crystal; space group; case; measured; functional; result
CuNi3O4; #65; -; -; HSE06 hybrid DFT; cell volume per atom 9 Å³/atom
zirconium cobalt hydride; #63; -; -; r2SCAN meta-GGA; density of states at the Fermi level 0.20 per eV per atom
CdPdH2F8; #12; -; -; r2SCAN+rVV10; "average partial charge on cadmium by Bader partitioning 1.54 e; average partial charge on palladium by Bader partitioning 1.89 e; average partial charge on hydrogen by Bader partitioning 0.75 e; average partial charge on fluorine by Bader partitioning -0.62 e"
α-Si3N4; P31c; Ge on Si's site, site 6c at 0.08 0.51 0, in the growth that favours it most; -; r2SCAN with HSE06 band edges; formation energy (E_F = E_g/2) 1.16 eV
(10-11)-oriented CaNi2Rh3 surface; #191; no spin; -; r2SCAN meta-GGA; surface energy σ 2.0 J m-2
Zr7Sn; #225; -; -; r2SCAN meta-GGA; cell volume per atom 23 Å³/atom
ScMg5Au6; #71; -; -; r2SCAN meta-GGA; "interband part of Im ε(ω) at a photon energy of 3 eV 5.3; interband part of Im ε(ω) at a photon energy of 5 eV 3.5"
NaMg3(HAsO4)2(AsO4); #15; -; -; r2SCANh; cell volume per atom 11 Å³/atom
C8HF7N2; P32; -; -; r2SCAN+rVV10; "energy above the hull (EAH) 268 meV/atom; atomization energy per atom 5.21 eV atom⁻¹; ρ_calc 2.08 g/cm³"
Pb5S2I6; C2/m; -; a = 14.338, b = 4.437, c = 14.552 Å (single crystal, single-crystal X-ray diffraction, on the paper's own axes); LAK; "a-axis length 15.063 Å; lattice parameter b 4.592 Å; length of lattice vector c 15.139 Å; beta 98.67 degrees"
MoFeAl; #107; -; -; r2SCAN meta-GGA; total magnetic moment per atom 0.0 μB/atom
La3MgSn12; P4/mmm; -; -; r2SCAN meta-GGA; cell volume per atom 27 Å³/atom